DFT results

[r2SCAN meta-GGA] Sn3Pd2La3 (space group Cmcm): energy above hull (E_hull) = 9 meV/atom, E_coh = 4.68 eV/atom, density of states at the Fermi energy = 0.39 per eV per atom, bare Sommerfeld coefficient = 7.28 mJ/(mol K²), crystal density = 7.69 g/cm³, SOC-corrected formation energy = -0.961 eV/atom
[r2SCAN meta-GGA] Zn10Ag2Ca (space group Fmmm): energy above hull (E_hull) = 72 meV/atom, E_coh = 1.85 eV/atom, density of states at the Fermi energy = 0.35 per eV per atom, bare Sommerfeld coefficient = 10.8 mJ/(mol K²), crystal density = 7.17 g/cm³
[r2SCAN+rVV10] Ta4NiTe4 (space group Pbam): energy above hull (E_hull) = 0.0 meV/atom, E_coh = 5.75 eV/atom, density of states at the Fermi energy = 0.74 per eV per atom, bare Sommerfeld coefficient = 15.75 mJ/(mol K²), crystal density = 9.28 g/cm³, SOC-corrected formation energy = -0.388 eV/atom
[r2SCAN+rVV10] IrNi2Se6 (space group C2/m): energy above hull (E_hull) = 21 meV/atom, E_coh = 4.08 eV/atom, density of states at the Fermi energy = 0.25 per eV per atom, bare Sommerfeld coefficient = 5.22 mJ/(mol K²), crystal density = 7.72 g/cm³, SOC-corrected formation energy = -0.347 eV/atom
[r2SCAN meta-GGA] NbZnSr2O6 (space group P2_1/c): energy above hull (E_hull) = 69 meV/atom, E_coh = 5.51 eV/atom, density of states at the Fermi energy = 0.29 per eV per atom, bare Sommerfeld coefficient = 6.9 mJ/(mol K²), crystal density = 5.67 g/cm³
[r2SCAN+rVV10] AuPdSr4 (space group C2/c): energy above hull (E_hull) = 69 meV/atom, E_coh = 3.10 eV/atom, density of states at the Fermi energy = 0.69 per eV per atom, bare Sommerfeld coefficient = 9.78 mJ/(mol K²), crystal density = 4.58 g/cm³, SOC-corrected formation energy = -0.425 eV/atom
[r2SCAN meta-GGA] Rh2PdZnO6 (space group Cmmm): energy above hull (E_hull) = 72 meV/atom, E_coh = 4.30 eV/atom, density of states at the Fermi energy = 0.51 per eV per atom, bare Sommerfeld coefficient = 11.9 mJ/(mol K²), crystal density = 7.17 g/cm³
[r2SCAN+rVV10] Cu2AsTe4 (space group P-42m): energy above hull (E_hull) = 81 meV/atom, E_coh = 3.01 eV/atom, density of states at the Fermi energy = 0.57 per eV per atom, bare Sommerfeld coefficient = 9.38 mJ/(mol K²), crystal density = 6.13 g/cm³, SOC-corrected formation energy = 0.033 eV/atom
[r2SCAN meta-GGA] Cu3MgBa2As4 (space group P-4m2): energy above hull (E_hull) = 30 meV/atom, E_coh = 3.62 eV/atom, density of states at the Fermi energy = 0.15 per eV per atom, bare Sommerfeld coefficient = 3.6 mJ/(mol K²), crystal density = 6.25 g/cm³
[r2SCAN meta-GGA] RuFeV2Sb2 (space group Pm): energy above hull (E_hull) = 57 meV/atom, E_coh = 4.44 eV/atom, density of states at the Fermi energy = 0.07 per eV per atom, bare Sommerfeld coefficient = 1.02 mJ/(mol K²), crystal density = 8.03 g/cm³, SOC-corrected formation energy = -0.203 eV/atom
[r2SCAN meta-GGA] Zn3Mg2Ca4 (space group C2/m): energy above hull (E_hull) = 102 meV/atom, E_coh = 1.91 eV/atom, density of states at the Fermi energy = 0.70 per eV per atom, bare Sommerfeld coefficient = 14.85 mJ/(mol K²), crystal density = 2.76 g/cm³
[r2SCAN+rVV10] PdTe2 (space group Cmc21): energy above hull (E_hull) = 33 meV/atom, E_coh = 3.47 eV/atom, density of states at the Fermi energy = 0.45 per eV per atom, bare Sommerfeld coefficient = 3.18 mJ/(mol K²), crystal density = 7.81 g/cm³, SOC-corrected formation energy = -0.314 eV/atom; vs experiment: PdTe2 (Cd(OH)2 (C6) type, P-3m1): density 8.33 g/cm³ (single crystal, pycnometry); PdTe2 (P-3m1): formation enthalpy -75.75 kJ/mol (298.15 K, solution calorimetry); PdTe2 (P-3m1): Sommerfeld coefficient 6 mJ/(mol K²) (from 0.4 to 3 K, from the normal state's heat capacity, on a single crystal)